At the r2SCAN with HSE06 band edges level, a bismuth-on-silver antisite defect in AgBi4F13 (I-4, no. 82) (remark: further charges may be stable) shows an emission width at 300 K (hole capture at charge +1) of 0.75 eV.
According to DFT (r2SCAN), Sc2ZrZn6 (P6/mmm, no. 191) has an electrons per atom (filled shells, Sc 3d) of 2.2, a band centre from the Fermi level (filled shells, Sc 3d) of -1.66 eV, an electrons per atom (filled shells, Zr 4d) of 3.7, a band centre from the Fermi level (filled shells, Zr 4d) of -1.78 eV, an electrons per atom (filled shells, Zn 3d) of 9.9 and a band centre from the Fermi level (filled shells, Zn 3d) of -7.31 eV.
According to r2SCAN+U, SrNi2V2O8 (R-3, no. 148) (at T = 300 K) has a cubic forces at classical thermal displacements percent of harmonic of 16 and a four phonon percent of heat carrying phonons scattering of 20.
Experimentally, Li3BiO3 (P-1) has a volume of 12.51 Å³/atom (diffraction). According to DFT (r2SCAN), Li3BiO3 (P-1, no. 2) has a volume of 12.4 Å³/atom.